Simulation summary

compound  space group  case  functional  remark  result  observed
Ca3In4O9  R32  -  WC  -  theoretical bandgap 1.72 eV  -
orthorhombic CaSnO$_3$ (100) deposited on CuGaSe$_2$ (110)  -  -  r²SCAN+rVV10  -  ideal work of separation 1.18 J m-2; shortest interfacial contact distance 1.90 Å; dipole-induced potential shift at the interface -0.669 eV  -
ZnO  P3m1  -  B3PW91  -  atomic volume 12.1 Å³ per atom  ZnO (P63mc): volume 11.90 Å³/atom (293 K, diffraction)
zinc-blende AlP  F-43m  -  r2SCAN  -  atomic volume 20.6 Å³ per atom  -
CdNaCs$_2$F$_6$  #225  -  PBEsol  -  lowest optical-branch frequency at the BZ center (negative for an imaginary mode) 67.60 cm⁻¹  -
ZnLa$_2$CaN  #123  -  r²SCAN+rVV10  -  V$_{zz}$(N) 1.50 ×10²¹ V/m²; EFG asymmetry parameter η at the N site 0.00; magnitude of the N quadrupole coupling constant 0.743 MHz; N NQR frequency ν$_{NQR}$ (highest line) 0.557 MHz  -
BiKO$_2$  #15  start: r²SCAN  G0W0@r²SCAN  -  lowest direct QP gap from one-shot GW starting from r2SCAN 3.64 eV; minimum direct gap minus fundamental gap from G0W0 on top of r2SCAN 0.00 eV  -
Na3OCl  Pm-3m  (210) surface, ending in half a plane of NaCl over Na2O  r2SCAN  -  height of occupied surface states above the valence-band maximum (VBM) 0.99 eV; unoccupied surface-state depth (E$_c$ − E$_{ss}$) 0.12 eV; tensile surface stress τ averaged over in-plane directions 0.3 N/m  -
MgF$_2$ (101) deposited on Pb$_2$O$_3$ (10$\bar{2}$)  -  -  r²SCAN+rVV10  -  ideal work of separation 0.620 J m-2; shortest interfacial contact distance 1.94 Å; dipole-induced potential shift at the interface 1.01 eV  -
rock-salt barium oxide  -  vacant O site  DD-RSH-CAM  further charges may be stable  ε(+1/+2) − E$_v$ 3.02 eV; E$_c$ − ε(+1/+2) 1.56 eV  -
AuRb$_3$C$_4$N$_4$  #161  -  r2SCAN  -  mass density 3.468 g/cm^3; mean nearest-neighbour (NN) spacing 1.695 Å; lattice parameter along the a axis 10.08 Å; unit-cell parameter c 18.19 Å; average nearest-neighbor distance at the 8-coordinate Rb site 3.181 Å  -
Ca2Al2O5  Ima2  Cr on Al's site, site 4a at 0 0 0.49  r²SCAN with HSE06 band edges  further charges may be stable  ε(+1/+2) − E$_v$ 0.29 eV; E$_c$ − ε(+1/+2) 5.01 eV; ε(0/+1) − E$_v$ 1.50 eV; E$_c$ − ε(0/+1) 3.80 eV; ε(−1/0) − E$_v$ 4.49 eV; E$_c$ − ε(−1/0) 0.81 eV  -
Re$_2$HfN$_6$  #60  -  HSE06  -  theoretical direct band gap 2.13 eV; theoretical band gap including spin-orbit coupling 1.94 eV  -
CrCu$_2$S$_4$  #121  -  r²SCAN and r²SCAN+rVV10  signs depend on the cell's orientation  linear electrooptic coefficient r41 (ionic term) 0.65 pm/V; linear electrooptic coefficient r63 (ionic term) 0.27 pm/V  -
IrCuGeS$_4$  #74  neutral vacant Cu site, pure-element reservoirs, 28-atom supercell  PBEsol  -  E$_{form}$ 1.10 eV  -
C$_{22}$H$_{16}$N$_2$O$_{12}$  #2  -  r²SCAN+rVV10  -  heat of formation -0.49 eV atom⁻¹  -